Calculated properties

LaPS [Pnma], 600 K | DFT (r2SCAN) | lattice thermal conductivity (k_L) 2.5 W m⁻¹ K⁻¹ | isotope-pure lattice thermal conductivity (LTC) 2.5 W m⁻¹ K⁻¹ | phonon thermal conductivity κ_ph in grains of size 100 nm 2.0 W m⁻¹ K⁻¹ | lattice component of thermal diffusivity 1.5 mm²/s | C_V/V 1.73 MJ/(m³ K) | anharmonic linewidth/frequency (heat-capacity-weighted, %) 2.5
Y2CuZn2 [Immm] | DFT (r2SCAN) | mean Bader charge on yttrium atoms 1.48 e | mean Bader charge on copper atoms -1.01 e | mean Bader charge on zinc atoms -0.98 e
cubic HfO₂(111)/rhombohedral Bi₂Te₂Se(0001) junction | r2SCAN+rVV10 | work of separation per unit area 0.404 J/m2 | shortest film–substrate distance 2.93 Å | dipole potential step across the interface 0.249 eV
Rh₆CaAs₄ [P6̄m2] | DFT (r2SCAN) | Im ε_inter at ħω = 0.5 eV 41 | Im ε_inter at ħω = 0.75 eV 34 | Im ε_inter at ħω = 1 eV 21 | Im ε_inter at ħω = 1.25 eV 23 | Im ε_inter at ħω = 1.5 eV 20 | Im ε_inter at ħω = 2 eV 20
Cs2N2S [C2/c] | r2SCAN+rVV10 shifted to the HSE06 gap | index of refraction at 8° to the a-axis for a wavelength of 589 nm 2.60 | b-axis refractive index at 589 nm 2.61 | refractive index n for 589 nm light polarised almost normal to the a–b plane 2.70
IrBa₆O₂ [C2/m] | r2SCAN+rVV10 | bulk modulus K 11 GPa
NpLa₃K₄Se₈ [R3̄m] | hybrid DFT (HSE06) | calculated E_gap 2.05 eV
RbHgAlF6 [P312] | DFT (r2SCAN) | cell volume per atom 17.5 A^3/atom
Al₃Ca₂Si₄ [Cmc2₁] | DFT (r2SCAN) | lightness (L*) 84 | CIELAB a* -1 | b* 0.00 | C* 1
ScK₂SbTe₃S [Pm], -2.4% strain applied along the [001] axis | DFT (PBEsol) | cell volume per atom 30.5 A^3/atom
PbAgSeI [R3m] | DFT (r2SCAN) | lowest ω_opt(Γ) (< 0 if imaginary) 46.02 1/cm
Al₈Fe₄Ce [I4/mmm] | DFT (r2SCAN) | density of states at the Fermi energy 0.53 per eV per atom
F-43m ZrCoBi(110) on P213 FeSi(110) | r2SCAN+rVV10 with HSE06 band edges | valence band offset of the film with respect to the substrate -0.45 eV | conduction band offset of the film with respect to the substrate -0.61 eV
Ba3BiSnO4 [P4/nmm] | DFT (r2SCAN) | cell volume per atom 21.6 A^3/atom
GaTl₃O₄Cl₄ [Fmm2] | SCAN+rVV10 | hole conductivity effective mass (directional harmonic mean) 1.818 mₑ | excess enthalpy over a mechanical mixture of Pmmn TlOCl and Pmmn GaOCl 24.97 meV per atom
Ti₂O₉P₂ [P1̄], N incorporated on the O sublattice (N_{O}), most favourable growth environment for this defect, position 2i, (x, y, z) = (0.1, 0.24, 0.21) | r2SCAN with HSE06 band edges | defect formation energy E^f for a mid-gap Fermi level 2.35 eV
AcZnAsO [P4/nmm] | DFT (r2SCAN) | formation enthalpy -2.07 eV atom⁻¹
PdRhRu [P4/nmm] | DFT (r2SCAN) | modulus of rigidity 127 GPa | modulus of elasticity in tension 328 GPa | Poisson's ratio σ 0.29 | ρ_calc 12.2 g/cm^3 | bulk modulus 254 GPa | elastic anisotropy index Aᵁ 0.28
β-silver metavanadate(100) slab [Cm], outermost layer half a layer of Ag, subsurface O and O, from the bulk band edges | hybrid DFT (HSE06) | valence band maximum below the vacuum level 7.28 eV
MoSi2-type PdZr₂(110) slab, slab: large | RPBE | RPBE-calculated carbon adsorption energy ΔE_C* 0.11 eV
orthorhombic Ni₂Si(101)/orthorhombic SrHfO₃(001) junction | r2SCAN+rVV10 | shortest film–substrate distance 1.71 Å | dipole potential step across the interface 1.61 eV
ordered In₀.₂₅Al₀.₇₅As₀.₂₅P₀.₇₅ [Amm2] | hybrid DFT (HSE06) | calculated E_gap 1.62 eV
Mg5Al7O16 [P2/m] | hybrid DFT (HSE06) | calculated band gap in one spin channel 7.15 eV
CrSiF₆ [P1̄], 300 K | r2SCAN+U | median group velocity v_g of the heat carriers in the direction of maximum thermal conductivity 2.5 km/s | median relaxation time of heat-carrying phonons along the highest-κ direction 3.5 ps
NaCuC2 [P4/mmm], -2% biaxial strain in the (110) plane | PET-OMAD-S (machine-learned potential) | cell volume per atom 16.4 A^3/atom
Mo₂GaNaO₈ [C2/c] | DFT (r2SCAN) | Bader volume averaged over Na sites 9.0 Å^3 | Bader volume averaged over Ga sites 6.8 Å^3 | Bader volume averaged over Mo sites 10.9 Å^3 | Bader volume averaged over O sites 16.7 Å^3
Fe₂NiKBr₈ [P1] | r2SCAN+U+rVV10 | cell volume per atom 29.7 A^3/atom
SrSiₓGe₁₋ₓO₃ (x = 0.25) [C2/c], random alloy | DFT (r2SCAN) | formation enthalpy -2.70 eV atom⁻¹
CoFe₆ [R3̄] | DFT (r2SCAN) | maximum ρλ over the transport axes 9.12 ×10⁻¹⁶ Ω m² | transport spin polarization 55 %
Si₇₈H₁₂O₁₀ glass (ρ = 2.380 g/cm³) | r2SCAN+rVV10 (remark: a learned potential made the glass) | isotropic pressure 3.6 GPa
ordered HfS₀.₅Se₀.₅Te [Imm2] | MACE-MPA-0 (machine-learned potential) | lowest ω_opt(Γ) (< 0 if imaginary) 48.47 1/cm
ScRbS₂ [P6₃/mmc] | SOGGA | cell volume per atom 23.3 A^3/atom; vs experiment: ScRbS2 (R-3m): volume = 23.98 Å³/atom (293 K, diffraction)